First-principles data

Compound, Symmetry, Case, measured, Theory, Result
ZnCN2, I-42d, at 6 GPa, "ZnCN2 (I-42d) at ambient pressure: volume = 13.16 Å³/atom (293 K, diffraction)", r²SCANh, mean atomic volume 11.8 Å³ per atom
PdAuIn2, P-3m1, -, -, r2SCAN, lightness (L*) 85; a* value 0.00; CIELAB b* 8; chroma in the CIE L*a*b* colour space 8
Ca₄Mg, P-42₁c, "(001) facet, 11.5 Å film", -, SevenNet-l3i5 (machine-learned potential), surface energy γ 0.44 J/m2
Ga₁₅MoN₁₆, Cm, -, -, r2SCAN, largest site-resolved magnetic moment 1.39 μB; μ_0M_s 0.09 T
CaAlOsO₆, P-31c, -, -, r2SCAN, calculated Eg (with SOC) 0.00 eV
Ti₅In₂C₃, R-3m, -, -, r2SCAN, optical reflectivity R at 450 nm 48 %; optical reflectivity R at 550 nm 49 %; optical reflectivity R at 633 nm 51 %; optical reflectivity R at 650 nm 51 %
InAl₃Sb₂P₂, P3m1, +1.5% uniaxial strain along [1-100], -, r2SCAN, lowest q = 0 optical phonon frequency ν_opt (minus sign if imaginary) 42.24 cm-1
CsCdGaCl₆, P312, on the lattice of CsPbGaCl6, -, PBEsol, lowest q = 0 optical phonon frequency ν_opt (minus sign if imaginary) 38.20 cm-1; mean electronic dielectric constant ε∞ 2.785; directionally averaged long-wavelength refractive index 1.669; optical birefringence (extraordinary minus ordinary) -0.148